Computed values

DFT-r2SCAN gives amorphous SiO2-Al2O3-ZrO2 (17 mol% Al2O3 and 12.9 mol% ZrO2, balance SiO2) (remark: a learned potential made the glass) a static relative permittivity of 6.404.
DFT-HSE06 gives Cu6I5Br [Cm] a computed band gap of 2.56 eV.
r2SCAN+rVV10 predicts that MoOF4 [P2_1/c] has a volume per atom of 14.0 Å^3/atom. Measurements on it find a volume of 15.25 Å³/atom (diffraction).
DFT-r2SCAN gives a substitutionally disordered alloy of (GdxLa1−x)2Sn2O7 (x = 0.25) [Fd-3m] a mixing energy of 0.9 meV per atom, an alloy interaction parameter of 0.025 eV per shared site, a net spin magnetization of 0.00 μB/atom, a calculated density of 6.97 g/cm³ and an excess volume relative to Vegard's law of 0.0 %.
DFT-r2SCAN gives NiNbAl2 [P4/mmm] a ΔHf of -0.44 eV/atom.
DFT-HSE06 gives InScN2 [P3m1] a ΔHf of -0.90 eV/atom.
DFT-r2SCAN gives GaPO3Se [P1] an elastic stiffness constant C11 of 57.7 GPa, an elastic stiffness constant C12 of 10.2 GPa, an elastic stiffness constant C13 of 11.6 GPa, an elastic stiffness constant C22 of 61.3 GPa, an elastic stiffness constant C23 of 18.5 GPa and an elastic stiffness constant C33 of 73.6 GPa.
DFT-r2SCAN gives YNb2Co2 [I4/mmm] a Vzz at the Co nucleus of -4.14 ×10²¹ V/m², an EFG asymmetry parameter η at the Co site of 0.00, a size of the Co NMR quadrupolar coupling CQ of 42.0 MHz and a highest nuclear quadrupole resonance frequency of cobalt of 9.00 MHz.
r2SCAN+rVV10 gives tetragonal W5Si3(110) on an orthorhombic K2PtS2(001) substrate a closest atomic contact across the interface of 2.47 Å and an interface dipole potential step ΔV of 3.85 eV.
r2SCAN+rVV10 predicts that CsNaPdBi2 [Cmcm] has a me* along a of 0.11 m₀, a c-axis electron effective mass of 0.75 m₀ and a me* along b of 3.8 m₀.
DFT-r2SCAN gives black dioptase (CuSiO3) a Pugh's ductility index (B/G) of 2.55, a longitudinal speed of sound of 6.74 km/s, a shear-wave speed cs of 3.42 km/s, a mean acoustic wave velocity of 3.83 km/s, a TD of 457 K and a minimum phonon thermal conductivity of 1.2 W/(m K).
DFT-r2SCAN predicts that Ba2Ca2Ag4AsP3 [Cm] has a mean interatomic distance between arsenic and its 3 nearest neighbouring atoms of 2.620 Å and a mean interatomic distance between phosphorus and its 3 nearest neighbouring atoms of 2.556 Å.